r2SCAN gives AgCNSe in Pnnm (-2.4% (010) biaxial strain) a CBM effective mass of 0.63 m_0.
r2SCAN predicts that Fe substituting for Ir (Fe_Ir) in IrCaSr2 in Pnma (1 out of 8) has a lattice constant a of 7.927 Å, a unit-cell parameter b of 9.921 Å, a c-axis length of 6.950 Å, an average of the 8 shortest interatomic distances from the doping site of 3.281 Å and a volume change per atom of 1.584 %.
r2SCAN predicts that silver gallium telluride(010) in P2_1/c (12.2 Å thick layer) has a γ_surf of 0.23 J/m2.
r2SCAN+rVV10 gives La3P2 in R-3m a net spin moment of 0.00 μB/atom.
r2SCAN+rVV10 predicts that AgCu2TaSe4 in P-42m (at 300 K) has a κ_ph ∥ a of 4.6 W m⁻¹ K⁻¹, a κ_lat (b axis) of 4.6 W m⁻¹ K⁻¹ and a κ_ph ∥ c of 3.0 W m⁻¹ K⁻¹.
r2SCAN gives BiPd2La in P6_3/mmc an absorptive part of the interband relative permittivity at 0.5 eV of 67, an absorptive part of the interband relative permittivity at 0.75 eV of 53, an absorptive part of the interband relative permittivity at 1 eV of 23, an absorptive part of the interband relative permittivity at 1.25 eV of 12, an absorptive part of the interband relative permittivity at 1.5 eV of 12 and an absorptive part of the interband relative permittivity at 2 eV of 5.7.
r2SCAN gives Nb4SnB2P in P-6m2 a boron 2p occupation number per atom of 2.4, an occupied B 2p band center relative to the Fermi level of -3.08 eV, a phosphorus 3p occupation number per atom of 3.5 and an occupied P 3p band center relative to the Fermi level of -3.91 eV.
HSE06 predicts that Rh2Cs3O6 in R-3 has a maximum absolute local magnetic moment on Rh (atomic-sphere integration) of 0.83 μB and a maximum absolute local magnetic moment on O (atomic-sphere integration) of 0.20 μB.
r2SCAN+rVV10 predicts that CuGeAsTe in R3m has a mean atomic volume of 24.2 A^3/atom.
PBEsol gives VTa2N3 in Amm2 a compression modulus of 351 GPa.
LDA predicts that matlockite-type barium fluorochloride in P4/nmm has a C33 of 77.1 GPa, a C44 of 22.5 GPa and a C66 of 28.8 GPa. In the lab, BaClF (P4/nmm) shows a C33 of 65.6 GPa (sound velocities), a C44 of 20.4 GPa (sound velocities) and a C66 of 23.8 GPa (sound velocities).
HSE12s predicts that RhSc2Lu4O12 in P1 has a maximum spin magnetic moment on a single atom of 1.551 μB.
r2SCAN gives Y4SbPS2 in P2/m a density of states at the Fermi level of 0.35 per eV per atom.
r2SCAN gives MgAu5In4 in P1 an electric field gradient V_zz at Mg of 1.70 ×10²¹ V/m², an EFG asymmetry (Mg) of 0.46, a Mg quadrupolar coupling constant C_Q (absolute value) of 8.16 MHz and a highest nuclear quadrupole resonance frequency of magnesium of 2.36 MHz.
PBEsol predicts that Sn2NaCsCl6 in R3 (remark: without LO-TO splitting) has a maximum zone-center phonon frequency (no LO-TO splitting) of 247 cm^-1.
r2SCAN+rVV10 with HSE06 band edges predicts that Sr vacancy in Sr2SnS4 in Ama2 (site 4b at 0.25 0.19 0.46, in the growth that favours it most) (remark: further charges may be stable) has an energy of defect formation with the Fermi level at the gap centre of 1.01 eV.
HSE06 gives CuCN2 in Cmcm a calculated VBM–CBM gap of 2.00 eV.
r2SCAN gives Fe7Sc3B2 in R-3m (remark: metallic, and in good metals electrons carry most of the heat) a bulk-to-shear modulus ratio of 1.64, a longitudinal wave speed c_L of 6.66 km/s, a transverse wave speed c_T of 3.86 km/s, an average acoustic velocity of 4.29 km/s, a θ_Debye of 547 K and a lower limit of lattice thermal conductivity of 1.5 W m⁻¹ K⁻¹.
r2SCAN gives Au2NiCa8 in C2/m a T_vis of a 10 nm film of 47 %, a spectral width of the hyperbolic regime of 0.00 eV and an average interband ε₂ between 800 and 2500 nm of 32.
PET-OMAD-S+D3(BJ) (machine-learned potential) predicts that AlGa2NP2 in I-4m2 has a Voigt–Reuss–Hill shear modulus of 50.93 GPa, a modulus of elasticity (Hill average) of 132.2 GPa, a C11 of 187.6 GPa, a C12 of 50.09 GPa, a C13 of 89.22 GPa and a C33 of 149.7 GPa.
r2SCAN predicts that LaNiAs in P63/mmc has a Ni quadrupolar coupling constant C_Q (absolute value) of 28.7 MHz, a highest nuclear quadrupole resonance frequency of nickel of 14.4 MHz, an electric field gradient V_zz at As of -4.71 ×10²¹ V/m², an EFG asymmetry (As) of 0.00, an As quadrupolar coupling constant C_Q (absolute value) of 35.4 MHz and a highest nuclear quadrupole resonance frequency of arsenic of 17.7 MHz.
r2SCAN with HSE06 band edges gives C on As's site in CdGa4As4S in R3m (site 3a at 0 0 0.25, in the growth that favours it most) an energy of defect formation with the Fermi level at the gap centre of 1.41 eV.
HSE06 predicts that In substituting for Pd (In_Pd) in ZnPdLa4 in P4/mcc (1 out of 4) has a ΔE_sub of 1.25 eV.
r2SCAN gives Pd6Ba2AsP in R-3m an electric field gradient V_zz at Ba of -3.20 ×10²¹ V/m², an EFG asymmetry (Ba) of 0.00, a Ba quadrupolar coupling constant C_Q (absolute value) of 18.3 MHz, a highest nuclear quadrupole resonance frequency of barium of 9.14 MHz, an electric field gradient V_zz at As of -4.05 ×10²¹ V/m² and an EFG asymmetry (As) of 0.00.
r2SCAN gives CuPtPd4 in P2/m a site-resolved magnetic moment (Pt) of 0.20 μB.
r2SCAN gives Cu2Pt8Fe in C2/m a DOS at E_F with SOC of 0.78 per eV per atom and a spin-orbit-corrected cohesive energy E_coh of 5.03 eV atom⁻¹.
PET-OMat-S (machine-learned potential) predicts that IrAgSrGe2 in I-4m2 has a mean atomic volume of 20.7 A^3/atom.
r2SCAN gives La2Al3Ge in P-6m2 a germanium 4s occupation number per atom of 1.2, an occupied Ge 4s band center relative to the Fermi level of -9.14 eV, a germanium 4p occupation number per atom of 3.0 and an occupied Ge 4p band center relative to the Fermi level of -2.91 eV.
r2SCAN predicts that NbSnScO6 in P4_2nm has a 298 K rms displacement ⟨u_c²⟩^(1/2) of oxygen atoms of 0.068 Å and a root-mean-square displacement of oxygen perpendicular to the c axis at 298 K of 0.078 Å.
HSE12s predicts that CuTa in Pm-3m has a DOS within ~0.2 eV of E_F of 0.272 states/eV per atom and an average v_F of 4.208 10⁵ m/s.
r2SCAN+rVV10 and r2SCAN gives PdCs2Sb2 in Cmcm a centre of the most intense infrared absorption band of 130 cm^-1, an integrated molar absorption coefficient of the strongest IR band of 32.7 km/mol, a total intensity of the IR-active modes of 214 km/mol and a highest longitudinal-optic (LO) polar mode frequency of 228 cm^-1.
r2SCAN+rVV10 with HSE06 band edges predicts that Tb (10-11) on a Ca3SiO (001) substrate (remark: this method failed a lab check: a barrier's change between two metals on one substrate; 4f levels left out) has a Schottky barrier Φ_n of 0.50 eV and a Schottky barrier Φ_p of 0.05 eV.